Heusler Co2MnSi [Fm-3m] / r²SCAN+D3 / net moment: 1.25 μB/atom; vs measured: saturation moment per atom 1.242 μB (L2_1 Heusler, 5 K, SQUID magnetometry)
RaSiC$_3$ [P6/mmm, #191] / DFT-r2SCAN / net moment: 0.00 μB/atom
NpMnLi$_2$Cl$_8$ [P2/m, #10] / r²SCAN+U+rVV10 / net moment: 0.00 μB/atom
AgTi [Pmma, #51], +2.4% biaxial strain in the (010) plane, other dimensions held / LDA+SOC / net moment: 0.28 μB/atom
WAlO$_2$Cl$_4$ [C2/m, #12] / DFT-r2SCAN / net moment: 0.00 μB/atom
scacchite (MnCl$_2$) / r²SCAN+U+rVV10 / net moment: 0.00 μB/atom
YNi2RhB [P4/mmm] / DFT-r2SCAN / net moment: 0.00 μB/atom
Pt4Zn11Al [I4/mmm] / DFT-PBEsol / net moment: 0.00 μB/atom
MnScGe [P4/nmm, #129] / MS-PBEl / net moment: 0.77 μB/atom
TiNbV2Pd12 [I4/mmm] / DFT-r2SCAN / net moment: 0.24 μB/atom
Cr4OF11 [P1] / r²SCAN+U / net moment: 0.00 μB/atom
Ti3W7N12 [P-31m] / DFT-r2SCAN (remark: the magnetic order is undecided) / net moment: 0.04 μB/atom
InAg$_2$F$_6$ [P2$_1$/c, #14] / DFT-r2SCAN / net moment: 0.11 μB/atom
PdPtNi$_4$Mn$_2$ [Pmmm, #47] / HISS / net moment: 1.63 μB/atom
GeSiO$_4$ [I$\bar{4}$, #82] / DFT-r2SCAN / net moment: 0.00 μB/atom
Ga$_3$Fe$_{13}$ [Amm2, #38] / DFT-r2SCAN / net moment: 2.11 μB/atom